Computed values

[r²SCAN+rVV10] In3P2SBr (Pmn21): volume per atom = 27.4 A^3/atom
[GGA-PBEsol] AgCu3O2 (R-3m): volume per atom = 13.8 A^3/atom
[EAM (force field)] Ti3Pt (Pm-3n): volume per atom = 17.2 A^3/atom [lab value: volume = 15.91 Å³/atom (diffraction)]
[DFT-LDA] AsLi2PZn2 (P-4m2): volume per atom = 15.5 A^3/atom
[r²SCAN] AgTe (Cmcm): volume per atom = 27.0 A^3/atom [lab value: AgTe (Pnma): volume = 25.74 Å³/atom (diffraction)]
[r²SCAN] δ-AuSn, +3% biaxial strain parallel to (11-20): volume per atom = 23.4 A^3/atom [lab value: unstrained AuSn (P63/mmc): volume = 22.35 Å³/atom (diffraction)]
[r²SCAN] CaZn2N2 (P-3m1): volume per atom = 12.2 A^3/atom
[r²SCAN] CrMoN2 (P6_3/mmc): volume per atom = 9.2 A^3/atom